Computed values

cubic TaNbTc2 in Fm-3m; r²SCAN; ΔEf -0.5 eV/atom
hexagonal Ga2SeS in P6_3mc; r²SCAN; electron effective mass 0.43 mₑ
LaCoSiH in P4/nmm; isotropic Eliashberg theory in PBEsol; superconducting Tc within the isotropic approximation to Eliashberg theory 0.3 K
trigonal NaAuSc2O4 in P-3m1; r2SCAN+rVV10; atomic volume 13 Å3/atom
MgHgZnTe3 in C2221; GGA-PBE; theoretical Eg 0.9 eV
tetragonal ClF5 in I4; r2SCAN+rVV10; density 2.76 g/cc; energy relative to the most stable decomposition products -198 meV per atom; cohesive energy 1.68 eV/atom
AlB2-type NbB2, pressure: 4 GPa; LAK; N(E) within ~0.2 eV of EF 0.333 states/eV per atom; Fermi-surface average of vF 8.575 10⁵ m/s
orthorhombic AgAuS in Cmcm; HSE; theoretical min. direct gap 1.84 eV
B2O3 in P3121; HSE; theoretical Eg 8.4 eV; vs measured: B2O3 (phase not stated): band gap 9.0 eV
hcp Li in P6_3/mmc; vdW-DF2; atomic volume 20 Å3/atom; vs measured: volume 21.34 Å³/atom (78 K, diffraction)
tetragonal TaAgCo2 in P4/mmm; GGA-PBEsol (remark: doubtful); N(E) within ~0.2 eV of EF 0.153 states/eV per atom
AgCuTi in P3m1; PET-OMat-S (machine-learned potential); atomic volume 16 Å3/atom